First-principles data

Mg2LaNbO6 (space group R3) was studied in MACE-MPA-0 (machine-learned potential), where its cell volume per atom equals 13 A^3/atom.

ordered Cs0.4Rb0.6Br (space group C2/m) was studied in r2SCAN+rVV10, where its cell volume per atom equals 43 A^3/atom.

SrAs2 (space group P21/m) was studied in PBEsol, where its cell volume per atom equals 25 A^3/atom.

FeCo6Ni (space group Amm2) was studied in r2SCAN, where its cell volume per atom equals 11 A^3/atom.

A random solid solution of (BixAs1−x)2S3 (x = 0.75) (space group Pnma) was studied in r2SCAN+rVV10, where its cell volume per atom equals 25 A^3/atom.

Ca5Cu2N4 (space group P4/ncc) was studied in r2SCAN, where its cell volume per atom equals 18 A^3/atom.

InAs (space group P42/mnm) was studied in MACE-MPA-0 (machine-learned potential), where its cell volume per atom equals 31 A^3/atom. Experimentally, InAs (F-43m) has a volume of 27.79 Å³/atom (diffraction).

Within r2SCAN, Ni3Pd3Ge2Si (space group P-62m) is found to have a cell volume per atom of 13 A^3/atom.

ordered PbHf0.5Zr0.5O3 (space group P1) was studied in PET-OMat-S (machine-learned potential), where its cell volume per atom equals 15 A^3/atom.

Within LDA, PbPtN (space group P42/mmc) is found to have a cell volume per atom of 19 A^3/atom.

Zr3AlC (space group Pm-3m) was studied in PBEsol, where its cell volume per atom equals 18 A^3/atom.

Within r2SCAN, Y5PdAl4 (space group P4/mmm) is found to have a cell volume per atom of 23 A^3/atom.

Al2B2P3Sb (space group R3m) was studied in PBEsol, where its cell volume per atom equals 18 A^3/atom.

Within r2SCAN+rVV10, Ba2Pd (space group R3m) is found to have a cell volume per atom of 45 A^3/atom.

Mn2Al3 (space group I4/mmm) was studied in PBEsol, where its cell volume per atom equals 13 A^3/atom.

trigonal Se (+1% uniaxial strain along [0001]) was studied in rev-vdW-DF2, where its cell volume per atom equals 26 A^3/atom. Experiment gives unstrained Se (P3221) a volume of 27.10 Å³/atom (diffraction).

Within HSE06, ThNCl (space group P4/nmm) is found to have a cell volume per atom of 19 A^3/atom.

Within r2SCAN, PdF2-type MgF2 is found to have a cell volume per atom of 10 A^3/atom. Experimentally, MgF2 (P42/mnm) has a volume of 10.73 Å³/atom (diffraction).

Ag2ZnI4 (space group P-42m) was studied in r2SCAN, where its cell volume per atom equals 37 A^3/atom.

Sc2ZrS3 (space group P63/mmc) was studied in r2SCAN, where its cell volume per atom equals 18 A^3/atom.

ZnPbSn2P3Sb (space group P1) (-1% biaxial strain in the (100) plane) was studied in PBEsol, where its cell volume per atom equals 27 A^3/atom.

Within PET-OMAD-S (machine-learned potential), Ta2Ti (space group I4/mmm) is found to have a cell volume per atom of 17 A^3/atom.

Within r2SCAN+rVV10, CsPmTiSe4 (space group P21/m) is found to have a cell volume per atom of 32 A^3/atom.

Ba2MgAl (space group Imm2) was studied in r2SCAN, where its cell volume per atom equals 37 A^3/atom.

Within r2SCAN, KLiSe (space group P4/nmm) is found to have a cell volume per atom of 24 A^3/atom. In the lab, KLiSe (P4/nmm) shows a volume of 24.62 Å³/atom (diffraction).

BaCuGe2 (space group R-3m) was studied in r2SCAN, where its cell volume per atom equals 23 A^3/atom.

Within r2SCAN+rVV10, InSn2Bi (space group I-42d) is found to have a cell volume per atom of 37 A^3/atom.

Within PBE0, CaB6 (space group Pm-3m) is found to have a cell volume per atom of 10 A^3/atom. Experimentally, CaB6 (Pm-3m) has a volume of 10.17 Å³/atom (diffraction).

SbPO4 (space group P21/m) was studied in HSE06, where its cell volume per atom equals 15 A^3/atom.

InGa2BSb3P (space group Cm) was studied in PET-OMAD-S (machine-learned potential), where its cell volume per atom equals 25 A^3/atom.

Within PET-MAD-S 1.6 (machine-learned potential), Cu2HgGeSe2Te2 (space group C2) is found to have a cell volume per atom of 26 A^3/atom.

Ti2Pd2GaSb (space group I-42d) was studied in r2SCAN, where its cell volume per atom equals 19 A^3/atom.